As4Ca4FKNa4O16 (I-4, #82); r2SCAN, quasi-harmonic to first order, at constant pressure, with the electrons' part, if any; Cp(300 K) from r2SCAN 603 J/(mol K)
Co2Ni3Pt2 (Cmmm, #65); PBEsol+DMFT; coefficient of the T-linear term in the electronic heat capacity 112.63 mJ/(mol K²)
TiTe2 (P63/mmc); PBEsol+DMFT; coefficient of the T-linear term in the electronic heat capacity 3.942 mJ/(mol K²)
La3Si8Th (P6/mmm, #191); r2SCAN, harmonic, at constant volume; r2SCAN harmonic phonon heat capacity at 298 K 274 J/(mol K)
La2CoGaC (P4/mmm); DFT (r2SCAN); convex hull distance ΔE_hull 66 meV atom⁻¹; cohesive energy (E_coh) 4.96 eV per atom; electronic density of states at the Fermi level N(EF) 0.45 per eV per atom; bare electronic specific heat coefficient γ 5.25 mJ/(mol K²); calculated density 6.48 g/cm3
La3N6Ta2 (I4/mmm, #139); DFT (r2SCAN); vibrational entropy at 50 K 24 J/(mol K); vibrational entropy at 100 K 84 J/(mol K); vibrational entropy at 200 K 189 J/(mol K); vibrational entropy at 298 K 272 J/(mol K); vibrational entropy at 600 K 442 J/(mol K); vibrational entropy at 1000 K 576 J/(mol K)
apatite-type Ba5FO12V3; DFT (r2SCAN); heat capacity at constant volume (50 K) 122 J/(mol K); heat capacity at constant volume (100 K) 237 J/(mol K); heat capacity at constant volume (200 K) 355 J/(mol K); heat capacity at constant volume (298 K) 414 J/(mol K); heat capacity at constant volume (600 K) 485 J/(mol K); heat capacity at constant volume (1000 K) 508 J/(mol K)
scandium sesquitelluride (Sc2Te3) (Fddd, #70); r2SCAN+rVV10; vibrational entropy at 50 K 28.0 J/(mol K); vibrational entropy at 100 K 77.5 J/(mol K); vibrational entropy at 200 K 150.0 J/(mol K); vibrational entropy at 298 K 197.0 J/(mol K); vibrational entropy at 600 K 282.0 J/(mol K); vibrational entropy at 1000 K 345.5 J/(mol K)
Ta3NbMo2 (P4/mmm); DFT (r2SCAN); convex hull distance ΔE_hull 17 meV atom⁻¹; cohesive energy (E_coh) 7.06 eV per atom; electronic density of states at the Fermi level N(EF) 0.94 per eV per atom; bare electronic specific heat coefficient γ 13.32 mJ/(mol K²); calculated density 13.39 g/cm3; formation energy with SOC -0.139 eV per atom
LiPaPt6 (P4/mmm, #123); DFT (r2SCAN); convex hull distance ΔE_hull 0.0 meV atom⁻¹; cohesive energy (E_coh) 6.07 eV per atom; electronic density of states at the Fermi level N(EF) 0.70 per eV per atom; bare electronic specific heat coefficient γ 13.28 mJ/(mol K²); calculated density 18.03 g/cm3; formation energy with SOC -0.800 eV per atom
BIrNi2Y (P4/mmm, #123); DFT (r2SCAN); convex hull distance ΔE_hull 95 meV atom⁻¹; cohesive energy (E_coh) 5.87 eV per atom; electronic density of states at the Fermi level N(EF) 0.32 per eV per atom; bare electronic specific heat coefficient γ 3.70 mJ/(mol K²); calculated density 10.02 g/cm3; formation energy with SOC -0.515 eV per atom
HfS2Se2V (P-3m1, #164); PBEsol+DMFT; coefficient of the T-linear term in the electronic heat capacity 23.412 mJ/(mol K²)
Ba2Nb15O32 (R-3, #148); DFT (r2SCAN); heat capacity at constant volume (50 K) 137 J/(mol K); heat capacity at constant volume (100 K) 377 J/(mol K); heat capacity at constant volume (200 K) 755 J/(mol K); heat capacity at constant volume (298 K) 951 J/(mol K); heat capacity at constant volume (600 K) 1137 J/(mol K); heat capacity at constant volume (1000 K) 1191 J/(mol K)
C5Ti8 (R-3m, #166); PBEsol+DMFT at 600 K with a fixed double counting; proportion of states on the magnetic ions at the poorer edge of the DMFT band gap, defined as 0 if the gap is absent or set by a broad band 0.00 %; electronic heat capacity coefficient by DMFT 6.9 mJ/(mol K²)
La3Ag3Sb4 (I-43d); a learned potential, quasi-harmonic to first order, at constant pressure, on a structure that the potential relaxed and DFT didn't; constant-pressure heat capacity at 300 K from a machine-learning potential 248 J/(mol K)
RuSiV (I4mm, #107); PBEsol+DMFT; coefficient of the T-linear term in the electronic heat capacity 5.172 mJ/(mol K²)
Co3W (P-6m2, #187); r2SCAN+DMFT at 600 K with a fixed double counting; proportion of states on the magnetic ions at the poorer edge of the DMFT band gap, defined as 0 if the gap is absent or set by a broad band 0.00 %; electronic heat capacity coefficient by DMFT 32 mJ/(mol K²)
Ni5TaTe2 (I4/mmm, #139); r2SCAN+rVV10, harmonic, at constant volume; r2SCAN harmonic phonon heat capacity at 298 K 186.4 J/(mol K)
BiCoSe (Pmn21, #31), at the lattice parameters of CoBiTe; PBEsol+DMFT; coefficient of the T-linear term in the electronic heat capacity 5.193 mJ/(mol K²)
Al3FeIn2Y3 (P-62m, #189); DFT (r2SCAN); convex hull distance ΔE_hull 69 meV atom⁻¹; cohesive energy (E_coh) 4.09 eV per atom; electronic density of states at the Fermi level N(EF) 0.28 per eV per atom; bare electronic specific heat coefficient γ 5.94 mJ/(mol K²); calculated density 5.37 g/cm3
As3Sc7 (P63mc, #186); DFT (r2SCAN); convex hull distance ΔE_hull 0.0 meV atom⁻¹; cohesive energy (E_coh) 4.68 eV per atom; electronic density of states at the Fermi level N(EF) 0.47 per eV per atom; bare electronic specific heat coefficient γ 11.0 mJ/(mol K²); calculated density 4.27 g/cm3; vs observed: As3Sc7 (tetragonal, I4/mcm): density 4.31 g/cm³ (X-ray density, X-ray diffraction)
AgSn4 (P4/nbm); DFT (r2SCAN); convex hull distance ΔE_hull 151 meV atom⁻¹; cohesive energy (E_coh) 3.03 eV per atom; electronic density of states at the Fermi level N(EF) 0.49 per eV per atom; bare electronic specific heat coefficient γ 5.80 mJ/(mol K²); calculated density 7.47 g/cm3; formation energy with SOC 0.155 eV per atom
Al2Au3InPd3 (P-62m, #189); DFT (r2SCAN); convex hull distance ΔE_hull 81 meV atom⁻¹; cohesive energy (E_coh) 4.05 eV per atom; electronic density of states at the Fermi level N(EF) 0.21 per eV per atom; bare electronic specific heat coefficient γ 4.50 mJ/(mol K²); calculated density 12.16 g/cm3; formation energy with SOC -0.484 eV per atom
Ni2SiO4 (Fd-3m); r2SCAN+U; vibrational entropy at 50 K 2.1 J/(mol K); vibrational entropy at 100 K 16.1 J/(mol K); vibrational entropy at 200 K 58.8 J/(mol K); vibrational entropy at 298 K 100.8 J/(mol K); vibrational entropy at 600 K 199.5 J/(mol K); vibrational entropy at 1000 K 282.8 J/(mol K); vs observed: Ni2SiO4 (olivine, Pnma): standard entropy 128 J/(mol K) (298 K, adiabatic calorimetry)